First-principles data

[r²SCAN+rVV10] LiCl5 (Cm): formation energy from the elements = -0.81 eV per atom
[r2SCAN meta-GGA] TiCu3Al2 (P63/mmc): formation energy from the elements = -0.28 eV per atom
[r²SCAN+rVV10] ordered Sr0.5Ca2.5Sb2 (C2/m): formation energy from the elements = -1.15 eV per atom
[r2SCAN meta-GGA] Ge2N (Cc): formation energy from the elements = -0.01 eV per atom
[r2SCAN meta-GGA] Sc2Ni3Si (P63/mmc): formation energy from the elements = -0.73 eV per atom
[r2SCAN meta-GGA] Sr4SnRuO8 (P4/mmm): formation energy from the elements = -2.48 eV per atom
[rVV10] HfTa2VS8 (P2/m): formation energy from the elements = -1.22 eV per atom
[DFT (PBEsol)] Mg2ZnCdSe4 (Cm): formation energy from the elements = -0.90 eV per atom
[r²SCAN+rVV10] Bi3OTe3 (P63/m): formation energy from the elements = -0.39 eV per atom
[MS2] CsCl-type HfRh: formation energy from the elements = -0.81 eV per atom [lab value: formation enthalpy -192 kJ/mol]
[r2SCAN meta-GGA] Sr2MgPt3Ga4 (P-4m2): formation energy from the elements = -0.80 eV per atom
[RPA@r²SCAN] Ni2Ga2Pb (P-3m1): formation energy from the elements = -0.11 eV per atom
[r²SCAN+D4] Ga2BiSbO8 (Cmmm): formation energy from the elements = -1.63 eV per atom
[HSE06 hybrid DFT] Ag2HgGeTe2Se2 (C2): formation energy from the elements = -0.24 eV per atom
[MACE-MPA-0 (machine-learned potential)] CaInSn4 (Immm) (remark: doubtful: it relaxed to a cell whose proportions differ from the given one's by over 8%): formation energy from the elements = -0.23 eV per atom
[r2SCAN meta-GGA] Ca2YNpO6 (R3): formation energy from the elements = -3.46 eV per atom